Simulation summary

Calculations on ScInO3 (P2/m) with DD-RSH-CAM yield a theoretical band gap Eg of 4.9 eV.
In experiments on Cd2CuInSe4 (alloy, F-43m), the band gap is 1.05 eV. With HSE, we obtain for Cd2CuInSe4 (No. 8) a theoretical band gap Eg of 0.7 eV.
Calculations on B3Ru2 (No. 194) (sheared by +2.25% between the [11-20] and [0001] axes) with DFT-LDA yield a theoretical band gap Eg of 0.0 eV.
With HSE, we obtain for Ge7Ni12Pt2 (No. 174) a theoretical band gap Eg of 0.0 eV.
With DD-r2SCANH, we obtain for LaLuV2O8 (I-4m2) (+1% biaxial strain in the (001) plane, other dimensions held) a theoretical band gap Eg of 5.6 eV.
Calculations on H2Mg7O16Si4 (No. 5) with HSE yield a theoretical band gap Eg of 6.4 eV.
Calculations on Cs4Re6(CN)4S9 (P-1) with HSE yield a theoretical band gap Eg of 2.2 eV.
With HSE, we obtain for CReW (No. 186) a theoretical band gap Eg of 0.0 eV.
Calculations on Co3Cu (No. 187) (biaxial ε∥ = +1.6%, (0001) plane) with GGA-PBEsol yield a theoretical band gap Eg of 0.0 eV.
Calculations on strontium cobalt tungstate (No. 2) with GW (G0W0@r2SCAN) yield a theoretical band gap Eg of 2.0 eV.
With HSE, we obtain for Br12CaGe5 (No. 12) a theoretical band gap Eg of 3.0 eV.
Calculations on MgPt2 (No. 62) with r²SCAN yield a theoretical band gap Eg of 0.0 eV.
Calculations on Na4UTe5 (I4/m) with HSE yield a theoretical band gap Eg of 0.1 eV.
With HSE, we obtain for I4KNa2Tl (No. 10) a theoretical band gap Eg of 3.9 eV.
Calculations on CsCuF6Ru (No. 15) with HSE yield a theoretical band gap Eg of 2.3 eV.
Calculations on AgMo3Nb8O32 (No. 1) with HSE yield a theoretical band gap Eg of 1.9 eV.